Computed values

crystal, space group, case, method, result, experiment
C₈H₂F₄S₄, "C2/m, no. 12", at 4.5 GPa, r2SCAN+D3(BJ), hole mass (harmonic mean over directions) 1.353 m_e, -
GaMg₂Li, "Fm3̄m, no. 225", -, DFT-r2SCAN, volume 18.1 Å³/atom, volume 17.72 Å³/atom (diffraction)